1. InAlSb2 (R3m): DFT-PBEsol computed min. direct gap 0.403 eV
2. Ba$_2$CuO$_2$Br (R-3m, rhombohedral): DFT-HSE06 computed min. direct gap 3.872 eV
3. AlBN$_2$ (Cm, monoclinic), (001) biaxial strain, ε$_∥$ = +1%, ε$_⊥$ = 0: HSE06@PBE computed min. direct gap 4.756 eV
4. ordered Zr$_{0.5}$Ti$_{0.5}$O$_2$(110) surface (Pmc2$_1$, orthorhombic), 10.8 Å thin film: DFT-PBE computed min. direct gap 3.077 eV [experiment: bulk Zr0.5Ti0.5O2 (alloy, Pbcn): band gap = 3.65 eV (diffuse reflectance at room temperature)]